DSH run on CuInO3SSr2 (space group P4/nmm), biaxially strained by +0.8% in the (001) plane finished: calculated bandgap energy = 3.0 eV [observed: unstrained CuInO3SSr2 (P4/nmm): band gap 2.29 eV (powder, diffuse reflectance)]
r2SCAN run on LaY2TaO7 (space group Cmcm) finished: rms displacement of Ta along the a axis at 298 K = 0.055 Å, rms displacement of Ta along the b axis at 298 K = 0.055 Å, rms displacement of Ta along c at 298 K = 0.057 Å, rms displacement of O along the a axis at 298 K = 0.080 Å, rms displacement of O along the b axis at 298 K = 0.077 Å, rms displacement of O along c at 298 K = 0.078 Å
r2SCAN run on Ca5Pd4Pt intermetallic (space group P4/mmm) finished: Ca 3d contribution to N(E_F) in states per eV per Ca atom = 0.22, Pd 4d contribution to N(E_F) in states per eV per Pd atom = 0.12, Pt 5d contribution to N(E_F) in states per eV per Pt atom = 0.087
r2SCAN run on lithium praseodymium oxide (LiPrO2) (space group P21/c), (001) surface plane, top layer O, then LiPrO, from the bulk band edges (remark: 4f levels left out) finished: valence band maximum below the vacuum level = 5.7 eV
HSE06 run on Cl6CrH2 (space group C2/c) finished: size of the largest magnetic moment inside any chromium atomic sphere = 2.12 Bohr magnetons, size of the largest magnetic moment inside any chlorine atomic sphere = 0.11 Bohr magnetons
r2SCAN run on K6H3ClF2 (space group C2/m) finished: formation energy per atom = -1.5 eV per atom
HSE06+SOC run on SiTe2 (space group I-42d), electrons finished: peak thermoelectric power factor per relaxation time at room temperature = 5.7 ×10¹⁰ W/(m K² s), peak thermoelectric power factor per relaxation time at 600 K = 15 ×10¹⁰ W/(m K² s), peak thermoelectric power factor per relaxation time at 900 K = 26 ×10¹⁰ W/(m K² s)
r2SCAN run on Ca3Sn2O7 (space group Cmc21) finished: energy above hull (E_hull) = 25 meV atom⁻¹, cohesive energy E_c = 5.33 eV per atom, density ρ = 4.99 g/cm^3, E_form (SOC) = -2.606 eV per atom
PBEsol run on titanium nickel silicide (TiNiSi4) (space group P4/mmm), biaxially strained by +0.8% in the (100) plane finished: DOS within ~0.2 eV of E_F = 0.358 states/eV per atom, directionally averaged bare plasma frequency = 4.121 eV, orientationally averaged ρλ figure of merit = 15.57 10⁻¹⁶ Ω m², strain energy E_s = 1.565 meV atom⁻¹, average in-plane stress (tensile positive) = 2.207 GPa
r2SCAN run on Pd6PtBi2 intermetallic (space group C2/m) finished: electronic density of states at the Fermi level N(E_F) = 0.55 per eV per atom
r2SCAN+U run on NiO6Sb2 (space group P321) finished: total magnetic moment per atom = 0.1 μB/atom
r2SCAN run on Rh2ZnIn intermetallic (space group Fm-3m) finished: bulk elastic modulus = 183 GPa